trigonal ordered In<sub>0.5</sub>Al<sub>0.5</sub>P<sub>0.5</sub>Sb<sub>0.5</sub> [No. 156] was studied in PET-OMAD-S (machine-learned potential), where its softest optical mode frequency at q = 0 (negative if unstable) equals 46.37 1/cm, its average linear thermal expansion coefficient at 300 K equals 5.019 10⁻⁶/K, its CTE perpendicular to c at 300 K equals 5.990 10⁻⁶/K, its CTE ∥ c at 300 K equals 3.078 10⁻⁶/K, its Gruneisen gamma at 300 K equals 0.617 and its heat capacity C<sub>p</sub> at 300 K equals 45.50 J/(mol K).
Within PBEsol, C40 vanadium disilicide (VSi2) is found to have a softest optical mode frequency at q = 0 (negative if unstable) of 156.5 1/cm, an average linear thermal expansion coefficient at 300 K of 7.659 10⁻⁶/K, a Gruneisen gamma at 300 K of 1.530, a heat capacity C<sub>p</sub> at 300 K of 63.90 J/(mol K) and a S_298.15 of 55.83 J/(mol K). When it is measured, the linear thermal expansion coefficient is 11 10⁻⁶/K (hexagonal), the heat capacity is 15.379 cal/(mol K) (298 K) and the standard entropy is 59 J/(mol K) (hexagonal, 298 K).
Within PBEsol, Heusler TaNi<sub>2</sub>Ga is found to have a softest optical mode frequency at q = 0 (negative if unstable) of 139.6 1/cm, an average linear thermal expansion coefficient at 300 K of 11.20 10⁻⁶/K, a Gruneisen gamma at 300 K of 2.309, a heat capacity C<sub>p</sub> at 300 K of 99.00 J/(mol K) and a S_298.15 of 147.96 J/(mol K).
Within PET-OMAD-S (machine-learned potential), hexagonal tungsten phosphide (WP) [No. 187] is found to have a softest optical mode frequency at q = 0 (negative if unstable) of 394.7 1/cm, an average linear thermal expansion coefficient at 300 K of 4.855 10⁻⁶/K, a CTE perpendicular to c at 300 K of 2.763 10⁻⁶/K, a CTE ∥ c at 300 K of 9.040 10⁻⁶/K, a Gruneisen gamma at 300 K of 1.370 and a heat capacity C<sub>p</sub> at 300 K of 42.90 J/(mol K).
Within PET-OMAD-S (machine-learned potential), NaInSe2 [R-3m] is found to have a softest optical mode frequency at q = 0 (negative if unstable) of 92.90 1/cm, an average linear thermal expansion coefficient at 300 K of 19.01 10⁻⁶/K, a CTE perpendicular to c at 300 K of 18.74 10⁻⁶/K, a CTE ∥ c at 300 K of 19.54 10⁻⁶/K, a Gruneisen gamma at 300 K of 1.334 and a heat capacity C<sub>p</sub> at 300 K of 98.88 J/(mol K).
Within PBEsol, tetragonal ordered Cd<sub>0.5</sub>Zn<sub>0.5</sub>Se [No. 115] is found to have a softest optical mode frequency at q = 0 (negative if unstable) of 52.47 1/cm, an average linear thermal expansion coefficient at 300 K of 5.728 10⁻⁶/K, a Gruneisen gamma at 300 K of 0.636, a heat capacity C<sub>p</sub> at 300 K of 47.92 J/(mol K) and a S_298.15 of 79.62 J/(mol K).
GeSiO4 [I-4] was studied in PBEsol, where its softest optical mode frequency at q = 0 (negative if unstable) equals 146.0 1/cm, its average linear thermal expansion coefficient at 300 K equals 5.935 10⁻⁶/K, its Gruneisen gamma at 300 K equals 0.253, its heat capacity C<sub>p</sub> at 300 K equals 98.40 J/(mol K) and its S_298.15 equals 103.02 J/(mol K).
fluorite-type lutetium dihydride (LuH2) [No. 225] was studied in PET-OMAD-S (machine-learned potential), where its softest optical mode frequency at q = 0 (negative if unstable) equals 995.4 1/cm, its average linear thermal expansion coefficient at 300 K equals 0.204 10⁻⁶/K, its Gruneisen gamma at 300 K equals 0.040, its heat capacity C<sub>p</sub> at 300 K equals 30.81 J/(mol K) and its S_298.15 equals 40.05 J/(mol K).
Within PET-OMAD-S (machine-learned potential), tetragonal ordered Ge<sub>0.375</sub>Si<sub>0.625</sub> [No. 115] is found to have a softest optical mode frequency at q = 0 (negative if unstable) of 85.91 1/cm, an average linear thermal expansion coefficient at 300 K of 3.520 10⁻⁶/K, a Gruneisen gamma at 300 K of 0.499, a heat capacity C<sub>p</sub> at 300 K of 21.28 J/(mol K) and a S_298.15 of 24.49 J/(mol K).
trigonal Al2 Cu1 [No. 164] was studied in PBEsol, where its softest optical mode frequency at q = 0 (negative if unstable) equals 159.7 1/cm, its average linear thermal expansion coefficient at 300 K equals 17.00 10⁻⁶/K, its CTE perpendicular to c at 300 K equals 20.31 10⁻⁶/K, its CTE ∥ c at 300 K equals 10.39 10⁻⁶/K, its Gruneisen gamma at 300 K equals 1.960 and its heat capacity C<sub>p</sub> at 300 K equals 70.92 J/(mol K). In experiments on Al2 Cu1 (I4/mcm), the linear thermal expansion coefficient is 16.1 10⁻⁶/K and the heat capacity is 73.56 J/(mol K) (290 to 373 K, mean over 17-100 C).
tetragonal La1 Os2 Si2 [No. 139] was studied in PET-OMAD-S (machine-learned potential), where its softest optical mode frequency at q = 0 (negative if unstable) equals 102.5 1/cm, its average linear thermal expansion coefficient at 300 K equals 7.145 10⁻⁶/K, its Gruneisen gamma at 300 K equals 1.376, its heat capacity C<sub>p</sub> at 300 K equals 113.20 J/(mol K) and its S_298.15 equals 154.45 J/(mol K).
delafossite CuGaO2 [R-3m] (at 15 GPa) was studied in PET-OMAD-S (machine-learned potential), where its softest optical mode frequency at q = 0 (negative if unstable) equals 111.5 1/cm, its average linear thermal expansion coefficient at 300 K equals 4.579 10⁻⁶/K, its CTE perpendicular to c at 300 K equals 7.670 10⁻⁶/K, its CTE ∥ c at 300 K equals -1.602 10⁻⁶/K, its Gruneisen gamma at 300 K equals 0.971 and its heat capacity C<sub>p</sub> at 300 K equals 74.60 J/(mol K).
L12 hafnium trialuminide (HfAl3) [No. 221] was studied in PBEsol, where its softest optical mode frequency at q = 0 (negative if unstable) equals 199.6 1/cm, its average linear thermal expansion coefficient at 300 K equals 11.37 10⁻⁶/K, its Gruneisen gamma at 300 K equals 1.664, its heat capacity C<sub>p</sub> at 300 K equals 92.68 J/(mol K) and its S_298.15 equals 108.04 J/(mol K).
tetragonal potassium tetrabromoplatinate(II) (K2PtBr4) [No. 123] was studied in PET-OMAD-S (machine-learned potential), where its softest optical mode frequency at q = 0 (negative if unstable) equals 48.36 1/cm, its average linear thermal expansion coefficient at 300 K equals 50.72 10⁻⁶/K, its CTE perpendicular to c at 300 K equals 14.69 10⁻⁶/K, its CTE ∥ c at 300 K equals 122.8 10⁻⁶/K, its Gruneisen gamma at 300 K equals 1.450 and its heat capacity C<sub>p</sub> at 300 K equals 181.16 J/(mol K).
In3GaAs4 [P-4m2] was studied in PET-OMAD-S (machine-learned potential), where its softest optical mode frequency at q = 0 (negative if unstable) equals 44.33 1/cm, its average linear thermal expansion coefficient at 300 K equals 7.548 10⁻⁶/K, its Gruneisen gamma at 300 K equals 0.833, its heat capacity C<sub>p</sub> at 300 K equals 190.88 J/(mol K) and its S_298.15 equals 306.64 J/(mol K).
orthorhombic ordered Si<sub>0.5</sub>Sn<sub>0.5</sub> [No. 44] was studied in PBEsol, where its softest optical mode frequency at q = 0 (negative if unstable) equals 61.94 1/cm, its average linear thermal expansion coefficient at 300 K equals 3.820 10⁻⁶/K, its Gruneisen gamma at 300 K equals 0.489, its heat capacity C<sub>p</sub> at 300 K equals 22.46 J/(mol K) and its S_298.15 equals 32.20 J/(mol K).
L12 Pt3Sn [Pm-3m] was studied in PET-OMAD-S (machine-learned potential), where its softest optical mode frequency at q = 0 (negative if unstable) equals 92.20 1/cm, its average linear thermal expansion coefficient at 300 K equals 10.97 10⁻⁶/K, its Gruneisen gamma at 300 K equals 2.683, its heat capacity C<sub>p</sub> at 300 K equals 99.84 J/(mol K) and its S_298.15 equals 173.28 J/(mol K).
Within PET-OMAD-S (machine-learned potential), tetragonal In1 N3 Sc2 [No. 139] is found to have a softest optical mode frequency at q = 0 (negative if unstable) of 133.2 1/cm, an average linear thermal expansion coefficient at 300 K of 9.682 10⁻⁶/K, a CTE perpendicular to c at 300 K of 9.384 10⁻⁶/K, a CTE ∥ c at 300 K of 10.28 10⁻⁶/K, a Gruneisen gamma at 300 K of 1.963 and a heat capacity C<sub>p</sub> at 300 K of 120.78 J/(mol K).
wurtzite zinc sulfide (ZnS) [No. 186] was studied in PBEsol, where its softest optical mode frequency at q = 0 (negative if unstable) equals 68.38 1/cm, its average linear thermal expansion coefficient at 300 K equals 6.383 10⁻⁶/K, its CTE perpendicular to c at 300 K equals 6.690 10⁻⁶/K, its CTE ∥ c at 300 K equals 5.770 10⁻⁶/K, its Gruneisen gamma at 300 K equals 0.780 and its heat capacity C<sub>p</sub> at 300 K equals 45.14 J/(mol K). As measured, it has a linear thermal expansion coefficient of 6.2 10⁻⁶/K (wurtzite 2H, 298 K, average coefficient). As measured, ZnS (sphalerite, F-43m) has a heat capacity of 45.76 J/(mol K) (298.15 K). As measured, ZnS (zincblende, F-43m) has a Grüneisen parameter of -0.14 (low-temperature limit, from thermal expansion).
orthorhombic titanium monoboride (TiB) [No. 62] was studied in PBEsol, where its softest optical mode frequency at q = 0 (negative if unstable) equals 254.7 1/cm, its average linear thermal expansion coefficient at 300 K equals 5.645 10⁻⁶/K, its Gruneisen gamma at 300 K equals 1.292, its heat capacity C<sub>p</sub> at 300 K equals 36.02 J/(mol K) and its S_298.15 equals 27.46 J/(mol K). Experiment gives it a linear thermal expansion coefficient of 8.6 10⁻⁶/K and a standard entropy of 24.24 J/(mol K) (298 K).
tetragonal Ge1 Hf2 [No. 140] was studied in PET-OMAD-S (machine-learned potential), where its softest optical mode frequency at q = 0 (negative if unstable) equals 80.88 1/cm, its average linear thermal expansion coefficient at 300 K equals 10.84 10⁻⁶/K, its CTE perpendicular to c at 300 K equals 7.470 10⁻⁶/K, its CTE ∥ c at 300 K equals 17.58 10⁻⁶/K, its Gruneisen gamma at 300 K equals 1.870 and its heat capacity C<sub>p</sub> at 300 K equals 73.26 J/(mol K).
Within PBEsol, trigonal ordered AlAs<sub>0.75</sub>Sb<sub>0.25</sub> [No. 156] is found to have a softest optical mode frequency at q = 0 (negative if unstable) of 44.59 1/cm, an average linear thermal expansion coefficient at 300 K of 3.451 10⁻⁶/K, a CTE perpendicular to c at 300 K of 3.665 10⁻⁶/K, a CTE ∥ c at 300 K of 3.023 10⁻⁶/K, a Gruneisen gamma at 300 K of 0.450 and a heat capacity C<sub>p</sub> at 300 K of 44.68 J/(mol K).
Within PET-OMAD-S (machine-learned potential), hexagonal Mo1 Ni1 Ru2 [No. 187] is found to have a softest optical mode frequency at q = 0 (negative if unstable) of 103.5 1/cm, an average linear thermal expansion coefficient at 300 K of 7.926 10⁻⁶/K, a CTE perpendicular to c at 300 K of 7.900 10⁻⁶/K, a CTE ∥ c at 300 K of 7.980 10⁻⁶/K, a Gruneisen gamma at 300 K of 2.210 and a heat capacity C<sub>p</sub> at 300 K of 95.20 J/(mol K).
fluorite-type strontium chloride (SrCl2) [No. 225] (external pressure of 1.5 GPa) was studied in LDA, where its softest optical mode frequency at q = 0 (negative if unstable) equals 168.0 1/cm, its average linear thermal expansion coefficient at 300 K equals 16.66 10⁻⁶/K, its Gruneisen gamma at 300 K equals 1.638, its heat capacity C<sub>p</sub> at 300 K equals 72.99 J/(mol K) and its S_298.15 equals 105.54 J/(mol K). Measurements on SrCl2 (Fm-3m) at ambient pressure find a linear thermal expansion coefficient of 24.2 10⁻⁶/K (300 K, cast, smoothed values, fused quartz push-rod dilatometry), a heat capacity of 75.6 J/(mol K) (298.15 K, evaluated compilation) and a standard entropy of 28 cal/(mol K) (298 K).
cubic Hg1 Li1 P1 [No. 216] was studied in PET-OMAD-S (machine-learned potential), where its softest optical mode frequency at q = 0 (negative if unstable) equals 158.2 1/cm, its average linear thermal expansion coefficient at 300 K equals 22.28 10⁻⁶/K, its Gruneisen gamma at 300 K equals 1.949, its heat capacity C<sub>p</sub> at 300 K equals 71.61 J/(mol K) and its S_298.15 equals 104.85 J/(mol K).
cubic Ru3 Ta1 [No. 221] was studied in PET-OMAD-S (machine-learned potential), where its softest optical mode frequency at q = 0 (negative if unstable) equals 133.1 1/cm, its average linear thermal expansion coefficient at 300 K equals 7.260 10⁻⁶/K, its Gruneisen gamma at 300 K equals 2.296, its heat capacity C<sub>p</sub> at 300 K equals 96.16 J/(mol K) and its S_298.15 equals 133.36 J/(mol K).
Within PET-OMAD-S (machine-learned potential), trigonal Ga2 N1 P1 [No. 156] is found to have a softest optical mode frequency at q = 0 (negative if unstable) of 90.56 1/cm, an average linear thermal expansion coefficient at 300 K of 5.508 10⁻⁶/K, a CTE perpendicular to c at 300 K of 2.287 10⁻⁶/K, a CTE ∥ c at 300 K of 11.95 10⁻⁶/K, a Gruneisen gamma at 300 K of 0.804 and a heat capacity C<sub>p</sub> at 300 K of 82.80 J/(mol K).
tetragonal ordered AlP<sub>0.5</sub>Sb<sub>0.5</sub> [No. 115] was studied in PBEsol, where its softest optical mode frequency at q = 0 (negative if unstable) equals 90.64 1/cm, its average linear thermal expansion coefficient at 300 K equals 3.415 10⁻⁶/K, its Gruneisen gamma at 300 K equals 0.465, its heat capacity C<sub>p</sub> at 300 K equals 43.86 J/(mol K) and its S_298.15 equals 55.18 J/(mol K).
Within PET-OMAD-S (machine-learned potential), tetragonal Ca1 Rh2 Si2 [No. 139] is found to have a softest optical mode frequency at q = 0 (negative if unstable) of 165.4 1/cm, an average linear thermal expansion coefficient at 300 K of 9.135 10⁻⁶/K, a Gruneisen gamma at 300 K of 1.503, a heat capacity C<sub>p</sub> at 300 K of 112.10 J/(mol K) and a S_298.15 of 129.40 J/(mol K).
Within PBEsol, hexagonal Ag1 Ba1 Sb1 [No. 194] is found to have a softest optical mode frequency at q = 0 (negative if unstable) of 53.93 1/cm, an average linear thermal expansion coefficient at 300 K of 14.07 10⁻⁶/K, a CTE perpendicular to c at 300 K of 13.09 10⁻⁶/K, a CTE ∥ c at 300 K of 16.04 10⁻⁶/K, a Gruneisen gamma at 300 K of 1.343 and a heat capacity C<sub>p</sub> at 300 K of 74.70 J/(mol K).
Within PBEsol, Li2AgIn [F-43m] is found to have a softest optical mode frequency at q = 0 (negative if unstable) of 127.0 1/cm, an average linear thermal expansion coefficient at 300 K of 22.56 10⁻⁶/K, a Gruneisen gamma at 300 K of 1.546, a heat capacity C<sub>p</sub> at 300 K of 94.84 J/(mol K) and a S_298.15 of 133.12 J/(mol K).
Within PBEsol, tetragonal Al1 As1 In2 P2 [No. 119] is found to have a softest optical mode frequency at q = 0 (negative if unstable) of 55.33 1/cm, an average linear thermal expansion coefficient at 300 K of 4.146 10⁻⁶/K, a Gruneisen gamma at 300 K of 0.561, a heat capacity C<sub>p</sub> at 300 K of 135.06 J/(mol K) and a S_298.15 of 185.34 J/(mol K).